DFT results

Formula  Space group  Case  Method  Remark  Result  measured
La3YFe4O12  Pm  -  r2SCAN+U  -  energy above the hull (EAH) 12 meV atom⁻¹; density 6.36 g cm⁻³  -
α-Mo2HfO8  -  Cl incorporated on the O sublattice (Cl_O), 12i site at (0.05, 0.36, 0.8), under the growth conditions most favorable for the defect  r2SCAN+rVV10 with HSE06 band edges  further charges may be stable  E_form at the VBM (q = +1) -2.13 eV; E_form at the VBM (q = 0) 1.44 eV  -
Ti3Pt4Sb4 (titanium platinum antimonide)  I-42m, no. 121  -  DFT (r2SCAN)  -  highest polar longitudinal optical phonon frequency 276 cm-1  -
Pt(111) in contact with zabuyelite-type Li2CO3(001)  -  -  r2SCAN+rVV10 with HSE06 band edges  -  ΦBn 4.98 eV  -
Ba4MgZn3  P4/mmm  -  DFT (r2SCAN)  -  optical dielectric constant (real part, 633 nm) -1.4; imaginary part of the dielectric function at 633 nm 14  -
TiNa2O2F  C2/m, no. 12  -  r2SCAN+U  -  net spin moment 0.0 μ_B/atom  -
Al2BeSiN4  I-42m, no. 121  N vacancy (V_N)  r2SCAN with HSE06 band edges  -  unpaired-electron count n_unp at a net charge of +3 0.00; unpaired-electron count n_unp at a net charge of +2 1; unpaired-electron count n_unp at a net charge of +1 0.00; unpaired-electron count n_unp at a net charge of 0 1  -
MnTaO4  P2/c  (010) surface, ending in 2 O over Mn, from the bulk band edges  r2SCAN+U  -  surface EA 5.4 eV  -
Co4Ga3Ge (cobalt gallium germanide)  P4/mmm, no. 123  under uniaxial strain of +1% in the [110] direction  AM05  -  electronic density of states near the Fermi level (within about 0.2 eV) 0.611 states/eV per atom; degree of spin polarisation around EF 31.36 %; maximum local spin moment 0.537 μB  -
amorphous Co55Fe22B15Ga8  -  -  DFT (r2SCAN)  a learned potential made the glass  specific heat capacity in the harmonic approximation at 100 K 0.234 J/(g K); specific heat capacity in the harmonic approximation at 150 K 0.323 J/(g K); specific heat capacity in the harmonic approximation at 200 K 0.374 J/(g K); specific heat capacity in the harmonic approximation at 250 K 0.404 J/(g K); specific heat capacity in the harmonic approximation at room temperature 0.424 J/(g K); specific heat capacity in the harmonic approximation at 400 K 0.446 J/(g K)  -
Ba4TiSb4 (barium titanium antimonide)  P4_2/nmc, no. 137  -  r2SCAN+rVV10  -  shear modulus 16.1 GPa; modulus of elasticity 41.8 GPa; Poisson ratio 0.30; density 4.98 g cm⁻³; bulk modulus 34.1 GPa; Ranganathan–Ostoja-Starzewski anisotropy index 0.72  -
ErPt2 intermetallic  Fd-3m, no. 227  compare: mixture  BEEF-vdW  -  energy of formation ΔEf at the BEEF-vdW level -1.072 eV atom⁻¹; standard deviation σ_BEEF of the formation energy E_f 0.112 eV atom⁻¹; spread of ΔE = E − E(competing-phase mixture) 96 meV atom⁻¹; share of ensemble functionals that energetically favor it over the mixture of competing phases 19 %  formation enthalpy = -323.3 kJ/mol (powder, direct synthesis calorimetry)
Li8CoO6 (lithium cobalt oxide)  P6_3cm, no. 185  -  r2SCAN+U and HSE06  -  band center of the strongest IR absorption 509 cm-1; IR intensity of the most intense mode 1145 km/mol; combined IR intensity of all vibrational modes 7161 km/mol; highest polar longitudinal optical phonon frequency 762 cm-1  -
Ta3VW6 intermetallic  P2_1/m, no. 11  -  DFT (r2SCAN)  -  resistivity–mean free path product along the worst axis 10.2 ×10⁻¹⁶ Ω m²  -
Tm6FeSb2 (thulium iron antimonide)  P-62m, no. 189  -  r2SCAN+rVV10  -  average interband dielectric loss factor ε″ over the 800–2500 nm band 30  -
Ba3SeF3  R-3, no. 148  -  r2SCAN+rVV10  without LO-TO splitting  ω_max(Γ) 239 cm-1  -